| formula | space group | system | method | remark | result | experiment |
|---|---|---|---|---|---|---|
| CuMnSI | P4/nmm | - | PBE | - | volume per atom 27.4 Å^3/atom | - |
| LaVOS2 | Pnma | - | r2SCAN | - | D_calc 5.07 g cm⁻³; formation energy with respect to competing phases -3 meV atom⁻¹; cohesive energy 5.84 eV atom⁻¹ | - |
| Rb3Cu2Ti2Cl13 | Pmm2 | gap: HSE06, wavelength: 589, thickness: 500 | r²SCAN+rVV10 with independent particles and HSE06's gap | - | ion-clamped dielectric constant within the independent-particle approximation (IPA) 4.84 | - |
| lutetium disilicate (Lu2Si2O7) | C2/m | - | HSE06@PBE | - | calculated minimum vertical band gap 6.636 eV | optical gap 7.15 eV (10 K, exciton peak in synchrotron VUV luminescence excitation) |
| B2 CoBe | - | - | time-dependent r²SCAN | - | TDDFT principal electron energy-loss peak position 25.5 eV | - |
| MoBeB | Pnma | - | r2SCAN | - | incompressibility 254 GPa | - |
| Mn2SiO4 | Pnma | - | HSE06 | - | calculated band gap 3.78 eV | - |
| manganese metatitanate-II | - | - | PBE+U | - | D_calc 4.49 g cm⁻³ | density 4.68 g/cm³ (LiNbO3 structure (MnTiO3-II)) |
| YMgCo2Ni2 | Imm2 | - | r2SCAN | - | largest local moment 1.64 μB; saturation magnetization 0.46 T; magnitude of the spin polarization at the Fermi level 15 %; min(E_non-FM) − E_FM 32 meV per magnetic atom | - |
| Na2CuSiO4 | Pc | - | r2SCAN | - | calculated direct band gap 0.72 eV | - |
| zircon-type dysprosium chromate(V) | - | - | r²SCAN+U | - | D_calc 5.88 g cm⁻³; formation energy with respect to competing phases -14 meV atom⁻¹ | - |
| RuRhCo2 | P3m1 | - | rSCAN | - | net spin moment 0.89 μB per atom | - |
| FeAl3O6 | Pm | - | r2SCAN | - | volume per atom 10.4 Å^3/atom | - |
| Ni7Ti2O11 | C2/m | - | r2SCAN | - | volume per atom 9.8 Å^3/atom | - |
| AlB6 | Pm-3m | - | PBE | - | D_calc 2.14 g cm⁻³; formation energy with respect to competing phases 351 meV atom⁻¹; cohesive energy 5.52 eV atom⁻¹; DOS at E_F 0.40 per eV per atom | - |
| BaCrSiO4 | Pmn21 | - | r²SCAN+U | the magnetic order is undecided | largest local moment 3.10 μB; saturation magnetization 0.43 T; min(E_non-FM) − E_FM -0.2 meV per magnetic atom | - |
| Yb2Th8Co5Ni3 | Pmm2 | - | r²SCAN+rVV10 | - | D_calc 11.35 g cm⁻³; formation energy with respect to competing phases 16 meV atom⁻¹; cohesive energy 5.48 eV atom⁻¹; DOS at E_F 0.80 per eV per atom | - |
| calcite-type iron(III) borate | R-3c | - | r2SCAN | - | calculated direct band gap 1.77 eV | - |
| silver orthothiophosphate (Ag3PS4) | Pmn21 | +3.6% biaxial strain in (001), no Poisson relaxation | r2SCAN | - | hole effective mass m_h* harmonically averaged over directions 0.951 mₑ; total energy per atom referenced to zero strain 19.04 meV atom⁻¹; mean in-plane stress σ_∥ (positive = tensile) 3.701 GPa | - |
| Cs2LiTbCl6 | Fm-3m | - | HSE06 | 4f levels left out | calculated direct band gap 6.37 eV | - |
| WMoO6 | Amm2 | sheet, 2 layers | rev-vdW-DF2 | - | cleavage energy E_cl 0.30 J/m2 | - |
| AlGaCl6 | C2 | sheet, 1 layer | PET-MAD-S 1.6+D3(BJ) (machine-learned potential) | - | cleavage energy E_cl 0.21 J/m2 | - |
| ScTiZn2 | Fm-3m | - | PBE | - | D_calc 5.40 g cm⁻³; formation energy with respect to competing phases 51 meV atom⁻¹; cohesive energy 3.15 eV atom⁻¹; DOS at E_F 0.91 per eV per atom | - |
| HgCdSe2 | P3221 | - | r²SCAN+rVV10 | - | ΔH_f -0.46 eV atom⁻¹ | - |